C$_{13}$H$_9$ClCu$_2$N$_4$ (P-1, no. 2) by r²SCAN+rVV10 → conduction-band effective mass at 11° from [01−1] 0.97 mₑ, conduction-band effective mass at 7° from [111] 2.5 mₑ, conduction-band effective mass at 26° from [10−1] 4.8 mₑ
BaV2TeO8 (P21/c), Mo on V's site, site 4e at 0.49 0.16 0.41 by r²SCAN with HSE06 band edges → ZPL for capture of a valence-band hole (initial charge state 0) 2.57 eV, relaxation energy for hole capture in charge state 0 1.11 eV, average vibrational quantum for hole capture by a center of charge 0 70 meV, emission maximum assuming radiative hole capture by a center of charge 0 1.46 eV, emission FWHM at 300 K for hole capture in charge state 0 0.70 eV
Sr2Pd6AuSb (C2/m) by r²SCAN → Bader partial charge averaged over Sr sites 1.46 e, Bader partial charge averaged over Pd sites -0.44 e, Bader partial charge averaged over Au sites -0.58 e, Bader partial charge averaged over Sb sites 0.31 e
Cs$_3$PoF (Pm-3m, no. 221) by DFT-LDA → min. optical phonon freq. at Γ (imag. as negative) 40.68 cm^-1
ZrTiPt$_{10}$P$_2$ (I4/mmm, no. 139) by PET-MAD-S 1.6 (machine-learned potential) → formation energy -0.8 eV atom⁻¹
Sc$_5$BiSe$_4$ (Immm, no. 71) by GGA-PBEsol (remark: without LO-TO splitting) → highest phonon wavenumber at q = 0 (without LO–TO splitting) 291 cm^-1
SrLaAgS$_3$ (C2/m, no. 12) by HSE → calculated energy gap 1.9 eV
BeGeAs2 (I-42d) by PET-OMAD-S (machine-learned potential) → average κ$_L$ at 300 K 35.86 W/(m·K), κ$_L$ (⊥ c, 300 K) 36.11 W/(m·K), κ$_L$ along the c axis at 300 K 35.36 W/(m·K), mean phonon thermal conductivity κ$_{ph}$ at 300 K, excluding phonon-isotope scattering 37.24 W/(m·K)
SrAl$_2$GeO$_6$ (C2/c, no. 15) by r²SCAN → elastic tensor component C$_{46}$ 13.2 GPa
BiAuBr$_6$ (P-1, no. 2) by r²SCAN+rVV10 → conduction-band effective mass 2.60 mₑ
La2RhIn8 (P4/mmm) by GGA-PBEsol → cell parameter a 4.674 Å, c 12.29 Å [lab value: a = 4.691, c = 12.3 Å (powder X-ray diffraction of In-flux-grown crystals)]
CaNi$_4$P$_3$ (P4/mmm, no. 123) by r²SCAN → interband ε$_2$ averaged over 800–2500 nm 24